We ran DFT-PBEsol on hexagonal LiIBr2 (P63/mmc) (-1% uniaxial strain along [1-100]) (remark: without LO-TO splitting) and found that its highest Γ-point phonon frequency is 260 cm-1.
When Ga<sub>4</sub>SrO<sub>7</sub> (#31) is calculated with DFT-r2SCAN, the avg. Bader vol. (Sr) is 20.7 Å^3, the avg. Bader vol. (Ga) is 8.8 Å^3 and the avg. Bader vol. (O) is 16.2 Å^3.
When AlBa<sub>3</sub>N<sub>3</sub> (#176) (T = 300 K) is calculated with DFT-r2SCAN, the κ<sub>lat</sub> is 2.6 W/(m K), the isotopically pure lattice thermal conductivity is 2.6 W/(m K), the lattice contribution to the thermal conductivity with 100 nm grains is 1.8 W/(m K), the lattice thermal diffusivity (D<sub>lat</sub>) is 1.7 mm²/s, the C<sub>V</sub> is 1.52 MJ/(m³ K) and the anharmonic phonon linewidth as a percentage of phonon frequency (weighted by heat capacity) is 3.4.
When MgZr5Ir6 (Immm) is calculated with DFT-r2SCAN, the principal EFG component V<sub>zz</sub> at the Mg site is -0.24 ×10²¹ V/m², the size of the Mg NMR quadrupolar coupling C<sub>Q</sub> is 1.14 MHz and the maximum magnesium nuclear quadrupole resonance (NQR) frequency is 0.341 MHz.
We ran PET-MAD-S 1.6 (machine-learned potential) on Cd<sub>4</sub>ZnSe<sub>5</sub> (#160) and found that its volume per atom is 27.6 Å³ per atom.
When Ga<sub>5</sub>NiY (#123) is calculated with DFT-r2SCAN, the root-mean-square Fermi velocity is 0.81 ×10⁶ m/s, the electron–phonon coupling-weighted log-average phonon energy ħω_log is 13 meV, the root-mean-square phonon energy ħω_2 weighted by electron–phonon coupling is 16 meV, the Eliashberg function moment 2∫ω α²F(ω) dω is 120 meV², the phonon energy at which the cumulative electron-phonon coupling λ(ω) reaches half its total is 12 meV and the high-energy cut-off of the phonon spectrum is 31 meV.
When a vacant hafnium site (VHf) in HfS<sub>2</sub> (#227) is calculated with r²SCAN with HSE06 band edges (remark: further charges may be stable), the (2+/0) CTL above the VBM is 0.54 eV, the (2+/0) CTL below the CBM is 0.89 eV, the (0/2-) CTL above the VBM is 0.99 eV, the (0/2-) CTL below the CBM is 0.44 eV, the (2-/4-) CTL above the VBM is 1.05 eV and the (2-/4-) CTL below the CBM is 0.39 eV.
We ran DFT-r2SCAN on diffusion of interstitial iron in θ-Al<sub>2</sub>O<sub>3</sub> (#12) (1+ charge state, unpaired electrons: 3) and found that its E<sub>m</sub> along [0 1 0] is 0.24 eV, its upper-bound migration barrier for 2D percolation within the (2 0 -1) plane is 2.42 eV and its upper limit of the migration energy for three-dimensional diffusion is 2.54 eV.
When HgCu<sub>2</sub>SiSeS<sub>3</sub> (#8) is calculated with r²SCAN + spin-orbit coupling (remark: The undoped crystal's own electrons and holes change the coefficient by 10 μV/K or more up to 10¹⁸ per cm³ at 600 K and up to 10¹⁹ at 900 K, and the second set's often at heavier doping and lower temperature too. Those values, of which some even have their sign reversed, hang on the gap, and on giving electrons and holes the same relaxation time. r2SCAN usually makes a gap too narrow. HSE06 gives these bands a gap of 1.39 eV), the undoped σ/τ along the least conducting axis at 300 K is 1.7e-05 ×10¹⁸ per Ω m s, the undoped σ/τ along the least conducting axis at 600 K is 0.017 ×10¹⁸ per Ω m s and the undoped σ/τ along the least conducting axis at 900 K is 0.20 ×10¹⁸ per Ω m s.
We ran r²SCAN+rVV10 on C<sub>28</sub>H<sub>28</sub>N<sub>2</sub>O<sub>8</sub> (#2) and found that its principal EFG component V<sub>zz</sub> at the N site is -10.3 ×10²¹ V/m², its nitrogen electric field gradient (EFG) asymmetry parameter is 0.33, its size of the N NMR quadrupolar coupling C<sub>Q</sub> is 5.10 MHz and its maximum nitrogen nuclear quadrupole resonance (NQR) frequency is 4.24 MHz.
We ran DFT-r2SCAN on Ca2Ag4InSn3 (P-4m2) and found that its avg. Bader charge (Ca) is 1.44 e, its avg. Bader charge (Ag) is -0.56 e, its avg. Bader charge (In) is 0.15 e and its avg. Bader charge (Sn) is -0.26 e.
We ran LAK on Nb<sub>2</sub>Mg<sub>4</sub>O<sub>9</sub> (#176) (remark: doubtful: it includes the strain energy of another functional's geometry) and found that its formation energy per atom is -3.03 eV per atom. Measurements on Nb2Mg4O9 (P-3c1) find a formation enthalpy of -4424 kJ/mol (powder, DSC heat of reaction of MgO with Nb2O5).
We ran r²SCAN + spin-orbit coupling on ZnSr<sub>2</sub>AsN (#11) (remark: The undoped crystal's own electrons and holes change the coefficient by 10 μV/K or more up to 10¹⁸ per cm³ at 900 K, and the second set's often at heavier doping and lower temperature too. Those values hang on the gap, and on giving electrons and holes the same relaxation time. r2SCAN usually makes a gap too narrow) and found that its intrinsic conductivity normalised by the relaxation time τ at 600 K is 0.00031 ×10¹⁸ per Ω m s and its intrinsic conductivity normalised by the relaxation time τ at 900 K is 0.018 ×10¹⁸ per Ω m s.
We ran HISS on chalcopyrite CdSnAs2 (I-42d) and found that its volume per atom is 27.8 Å³ per atom.
We ran r²SCAN+rVV10 on cubic Cu<sub>3</sub>Au(111) on a hexagonal WSe<sub>2</sub>(0001) substrate (remark: this method failed a lab check: work of separation) and found that its work of interfacial separation is 0.65 J m⁻².
When amorphous Cu<sub>25</sub>Nb<sub>18.8</sub>Ni<sub>18.8</sub>Ti<sub>18.8</sub>Zr<sub>18.8</sub> (at.%) is calculated with DFT-r2SCAN (remark: a learned potential made the glass; not converged), the thermoelectric power (TEP) at 300 K is 0.2 μV/K.
We ran r²SCAN with HSE06 band edges on a niobium substitutional on hafnium (NbHf) in Hf<sub>3</sub>Ba<sub>4</sub>O<sub>10</sub> (#139) (2a (0, 0, 0)) and found that its ZPL for capture of a valence-band hole (initial charge state 0) is 4.00 eV, its relaxation energy E<sub>rel</sub> (hole capture, initial charge 0) is 0.91 eV, its avg. phonon energy (h⁺ capture at q = 0) is 81 meV, its lower limit on the Huang–Rhys factor for hole capture by a center of charge 0 is 11.2 and its luminescence band maximum for radiative capture of a hole by the defect with charge 0 is 3.09 eV.
When ZnCaSrSbP (#36) (T = 300 K) is calculated with r²SCAN+rVV10, the lattice thermal conductivity along the a axis within a single 100 nm grain is 2.0 W/(m K), the lattice thermal conductivity κ<sub>L</sub> of an individual 100 nm crystallite along the b axis is 0.78 W/(m K) and the intragranular κ<sub>lat</sub> along the c axis (grain size 100 nm) is 1.1 W/(m K).
When TaNa<sub>3</sub>Se<sub>3</sub>S (#8) is calculated with DFT-HSE06, the calculated band-gap energy is 3.15 eV.
When Co<sub>2</sub>MnMgC (#123) is calculated with DFT-r2SCAN, the d(log moment)/d(log volume) is 1.34 and the bulk modulus is 129 GPa.
We ran DFT-r2SCAN on InCd<sub>2</sub>Pd (#194) and found that its net spin moment is 0.00 μB per atom.
When SbAs<sub>3</sub>Te<sub>6</sub> (#11) is calculated with DFT-HSE06, the calculated band-gap energy is 0.67 eV.
When Ga<sub>2</sub>ScBa<sub>3</sub>O<sub>8</sub> (#12) is calculated with r²SCAN shifted to the HSE06 gap, the refractive index for 589 nm light polarised parallel to the b-axis is 1.88, the principal index of refraction at λ = 589 nm with vibration direction 4° from c is 1.98 and the index of refraction at 589 nm approximately perpendicular to the bc-plane is 2.21.
When Cu<sub>3</sub>Si (#44) is calculated with DFT-r2SCAN, the C<sub>44</sub> is 64.6 GPa, the C<sub>55</sub> is 61.5 GPa and the C<sub>66</sub> is 67.9 GPa.
We ran r²SCAN+rVV10 on n = 3 Ruddlesden–Popper Ti<sub>3</sub>Sr<sub>4</sub>O<sub>10</sub> and found that its bulk modulus B<sub>0</sub> is 167 GPa.
When C<sub>10</sub>H<sub>8</sub>CuN<sub>2</sub>O<sub>6</sub>V<sub>2</sub> (#2) is calculated with r²SCAN+rVV10, the formation energy per atom is -0.67 eV per atom.
We ran DFT-r2SCAN on ZnNi<sub>2</sub>Zr (#194) and found that its orbital-resolved DOS at E<sub>F</sub> for Zr 4d (eV⁻¹ per Zr atom) is 0.79, its orbital-resolved DOS at E<sub>F</sub> for Ni 3d (eV⁻¹ per Ni atom) is 0.37 and its orbital-resolved DOS at E<sub>F</sub> for Zn 3d (eV⁻¹ per Zn atom) is 0.015.
When Sr2LaMoO6 (C2/m) is calculated with r²SCAN+U, the C<sub>11</sub> is 210 GPa, the C<sub>12</sub> is 67.8 GPa, the C<sub>13</sub> is 103 GPa, the C<sub>22</sub> is 197 GPa, the C<sub>23</sub> is 106 GPa and the C<sub>33</sub> is 209 GPa.
When AlPd<sub>2</sub>Zr<sub>2</sub>Sb (#122) is calculated with DFT-r2SCAN, the C<sub>11</sub> is 196 GPa, the C<sub>12</sub> is 96.2 GPa, the C<sub>13</sub> is 94.5 GPa, the C<sub>33</sub> is 192 GPa, the C<sub>44</sub> is 68.0 GPa and the C<sub>66</sub> is 67.4 GPa.
When valence-band holes in UCs<sub>2</sub>O<sub>2</sub>Cl<sub>4</sub> (#12) is calculated with r²SCAN + spin-orbit coupling (remark: The holes are so heavy that they may hop rather than move in bands, which the calculation assumes), the Seebeck coefficient (1e+18 cm⁻³ doping, 300 K) is 766 μV/K, the Seebeck coefficient (1e+19 cm⁻³ doping, 300 K) is 568 μV/K, the Seebeck coefficient (1e+20 cm⁻³ doping, 300 K) is 369 μV/K and the Seebeck coefficient (1e+21 cm⁻³ doping, 300 K) is 169 μV/K.
We ran DFT-r2SCAN on InPd<sub>2</sub>Ti<sub>2</sub>Sb (#122) and found that its principal EFG component V<sub>zz</sub> at the Ti site is -1.50 ×10²¹ V/m², its titanium electric field gradient (EFG) asymmetry parameter is 0.91, its size of the Ti NMR quadrupolar coupling C<sub>Q</sub> is 8.98 MHz, its maximum titanium nuclear quadrupole resonance (NQR) frequency is 1.75 MHz, its principal EFG component V<sub>zz</sub> at the In site is -0.79 ×10²¹ V/m² and its indium electric field gradient (EFG) asymmetry parameter is 0.00.
We ran DFT-PBEsol on Na<sub>3</sub>K<sub>2</sub>H<sub>5</sub> (#12) and found that its electron band mass is 0.55 m₀.